First-principles data

[DFT-PBEsol] Ag3 Ga8 Y3(012) surface [Immm, no. 71]: surface energy per unit area = 1.2 J m⁻²
[DFT-HSE06] Cd1 S1 Se1 Zn1 [R3m, no. 160]: calculated bandgap = 1.6 eV; vs observed: Cd0.5Zn0.5S0.5Se0.5 (wurtzite, P63mc): band gap = 2.45 eV (film, 300 K, optical transmission)
[r2SCAN+U shifted to the HSE06 gap] Mg1 Mn3 O8 Zn2 [P1, no. 1]: calculated absorption edge offset above Eg = 0.18 eV, E_onset (direct absorption, α = 10/μm) = 3.97 eV, optical absorption coefficient for vertical transitions at a wavelength of 589 nm = 0.00 per μm, limiting efficiency of a 0.5-micrometre-thick solar cell based on the direct absorption spectrum = 9.4 %
[r2SCAN with independent particles and HSE06's gap, at 589 nm] Ba3MgTa2O9 [P-3m1], on the r2SCAN structure: refractive index = 2.07, refractive index anisotropy (Δn) = 0.0192
[DFT-r2SCAN] Sr2Al3Ge4 [Cmce]: imaginary part of the interband dielectric function at 0.5 eV = 60, imaginary part of the interband dielectric function at 0.75 eV = 41, imaginary part of the interband dielectric function at 1 eV = 31, imaginary part of the interband dielectric function at 1.25 eV = 22, imaginary part of the interband dielectric function at 1.5 eV = 25, imaginary part of the interband dielectric function at 2 eV = 31
[r2SCAN+rVV10] Ge2 Se1 Sn2 Te3 [Pm, no. 6], -1.6% uniaxial strain parallel to [010]: cell volume per atom = 29 Å^3/atom
[r2SCAN+rVV10] Sr2Si2Se5 [P21/c]: elastic constant C44 = 24.8 GPa, elastic constant C55 = 30.0 GPa, elastic constant C66 = 17.8 GPa, elastic constant C15 = 3.4 GPa, elastic constant C25 = 0.1 GPa, elastic constant C35 = 6.5 GPa
[r2SCAN+U] H2 Na1 Np1 O4 [P2_12_12_1, no. 19]: enthalpy of formation = -2.3 eV atom⁻¹
[DFT-r2SCAN] Cu3Zr amorphous alloy (remark: a learned potential made the glass; some cells are partly ordered; this method failed its lab check): sum of electronic and vibrational thermal conductivities at 300 K = 5.31 W/mK, electronic thermal conductivity at 300 K = 4.58 W/mK, vibrational contribution to the thermal conductivity at 300 K = 0.73 W/mK
[r2SCAN with HSE06 band edges] BP (110) covered by PtAl2 (remark: this method failed its lab check): n-type SBH = 1.54 eV, p-type SBH = 0.41 eV
[r2SCAN+rVV10] O1 Sb2 Sr3 [Pbam, no. 55]: energy above the convex hull = 45 meV/atom, cohesive energy = 4.13 eV atom⁻¹, ρ = 5.00 g cm⁻³, E_form (SOC) = -1.749 eV atom⁻¹
[r2SCAN+rVV10] cubic NaBr (100) deposited on 6H SiC (10-10): closest atomic contact across the interface = 2.35 Å, interfacial dipole shift = -0.999 eV
[r2SCAN + SOC] beta-VO(PO4) [Pnma]: spin splitting of the valence band = 0.00 meV, valence-band spin-splitting strength αv = 0.00 eV Å, conduction band spin-splitting energy = 0.00 meV, conduction band spin splitting parameter αc = 0.00 eV Å
[DFT-r2SCAN] Ge1 Sc2 [P4/nmm, no. 129]: enthalpy of formation = -0.8 eV atom⁻¹
[DFT-r2SCAN] Na2NpPuN4 [P2/m], at 300 K: lattice thermal conductivity = 6.2 W/mK, κL (isotopically pure) = 6.2 W/mK, polycrystalline lattice thermal conductivity (100 nm grain size) = 4.5 W/mK, lattice thermal diffusivity αL = 2.6 mm²/s, volumetric specific heat at constant volume = 2.40 MJ/(m³ K), heat-capacity-weighted phonon–phonon linewidth in per cent of frequency = 2.6
[DFT-r2SCAN] In3 Ir2(01-11) surface [P-3m1, no. 164]: electron work function = 4.4 eV
[HSE06 + SOC] In0.0625Al0.0625Ga0.875Sb/AlSb heterojunction on a (001) GaSb substrate: conduction-band edge of AlSb above that of In0.0625Al0.0625Ga0.875Sb = 0.434 eV, valence-band edge of In0.0625Al0.0625Ga0.875Sb above that of AlSb = 0.439 eV, calculated energy gap of In0.0625Al0.0625Ga0.875Sb = 0.583 eV, calculated energy gap of AlSb = 1.46 eV
[DFT-r2SCAN] Cu1 Pt7 [Fm-3m, no. 225]: electronic density of states at the Fermi level N(EF) = 1.16 per eV per atom
[MS1] hcp argon, at 4 GPa: electron effective mass m* = 0.50 m₀; vs observed: Ar (solid, Fm-3m) at ambient pressure: electron mass = 0.45 m_e (from Wannier series of methyl iodide impurity, impurity absorption spectra)
[DFT-r2SCAN] InGaTi5Sb7 [R3m]: ρ = 5.768 g cm⁻³, nearest-neighbor distance averaged over all atoms = 2.744 Å, lattice parameter along the a axis = 4.619 Å, lattice constant c = 59.66 Å, average Ti-site bond length (4 nearest neighbors) = 2.800 Å
[r2SCAN+rVV10] K1 Lu1 Se2 [R-3m, no. 166]: shortest Lu–Se distance = 2.82 Å, shortest K–Se distance = 3.25 Å
[GW (G0W0 from r2SCAN)] Al4 S1 Se4 Te1 [Pmm2, no. 25], -1.5% (100) biaxial strain: calculated bandgap = 3.8 eV
[DFT-r2SCAN] Al2 Eu1 Ga2 [I4/mmm, no. 139]: μ_0M_s = 0.82 T, Fermi-level spin polarization = 25 %; vs observed: saturation moment per atom = 1.4 μB (tetragonal ordered BaAl4-type, Al on 4d and Ga on 4e, single crystal, 1.8 K, magnetisation isotherms up to 7 T)
[r2SCAN+rVV10 with HSE06 band edges] cubic CuI (111)A/rhombohedral MoS2 (0001) heterointerface: valence-band edge of CuI above that of MoS2 = 0.497 eV, conduction-band edge of CuI above that of MoS2 = 1.64 eV
[r2SCAN with HSE06 band edges] Be2 S3 Zn1 [Fdd2, no. 43], point defect Be(Zn), growth conditions most conducive to defect formation: defect formation energy ΔHD,q (q = +2, EF = EV) = 0.82 eV, defect formation energy ΔHD,q (q = 0, EF = EV) = 0.02 eV, defect formation energy ΔHD,q (q = -2, EF = EV) = 8.76 eV
[DFT-r2SCAN] Al2 Bi1 P1(211) surface [I-42d, no. 122]: surface energy per unit area = 0.7 J m⁻²
[DFT-PBEsol] zinc-blende beryllium sulphide, +2% [001] uniaxial strain, lateral dimensions fixed: lowest zone-center optical phonon frequency (negative if imaginary) = 561.3 cm⁻¹
[DFT-r2SCAN] N2 Pd1 Pt1 Sr2 [Pmmm, no. 47]: elastic constant C11 = 324 GPa, elastic constant C12 = 68.9 GPa, elastic constant C13 = 47.5 GPa, elastic constant C22 = 224 GPa, elastic constant C23 = 45.9 GPa, elastic constant C33 = 118 GPa
[CHGNet 0.3.0 (machine-learned potential)] K1 S2 Y1 [P6_3/mmc, no. 194]: Voigt–Reuss–Hill shear modulus = 13.65 GPa, Hill Young's modulus EH = 36.23 GPa, second-order elastic constant C11 = 54.73 GPa, second-order elastic constant C12 = 27.14 GPa, second-order elastic constant C13 = 25.29 GPa, second-order elastic constant C33 = 49.77 GPa
[DFT-r2SCAN] NiAs-type IrSb(10-10) surface, outermost layer Sb, subsurface 2 Ir: vertical relaxation of surface antimony (negative towards the centre of the slab) = -0.11 Å
[r2SCAN + SOC] Te8 Ti4 V1 [R-3m, no. 166]: magnetic anisotropy energy density = -0.84 MJ/m³, MCA energy = -0.90 meV per magnetic atom
[DFT-PBEsol] Ag1 Au1 K2 Te2 [P-6m2, no. 187]: lowest zone-center optical phonon frequency (negative if imaginary) = 32.25 cm⁻¹